Computed values

With DFT (r2SCAN), we obtain for LaNi<sub>2</sub>Si (space group P6<sub>3</sub>/mmc) an E above hull of 12 meV atom⁻¹, an atomization energy per atom of 5.13 eV per atom, a density of states at the Fermi energy of 0.58 per eV per atom, a Sommerfeld constant without mass enhancement of 5.48 mJ/(mol K²) and a D<sub>calc</sub> of 6.76 g cm⁻³.
Calculations on BaCaCuO<sub>3</sub>(100) surface (space group C2/m) (6.2 Å slab) with PBEsol+DMFT yield an electronic heat capacity coefficient of 2.004 mJ/(mol K²).
With PBEsol+DMFT, we obtain for RuO<sub>2</sub> (space group P4<sub>2</sub>/mnm) (-1.5% (001) biaxial strain) an electronic heat capacity coefficient of 11.751 mJ/(mol K²). In the lab, RuO2 (P42/mnm) shows a Sommerfeld coefficient of 5.13 mJ/(mol K²) (from 1.1 to 10 K, from the heat capacity, on a single crystal).
With DFT (r2SCAN), we obtain for La5Rh2Ag2 (space group Cmce) an E above hull of 48 meV atom⁻¹, an atomization energy per atom of 4.50 eV per atom, a density of states at the Fermi energy of 1.05 per eV per atom, a Sommerfeld constant without mass enhancement of 22.32 mJ/(mol K²) and a D<sub>calc</sub> of 7.45 g cm⁻³.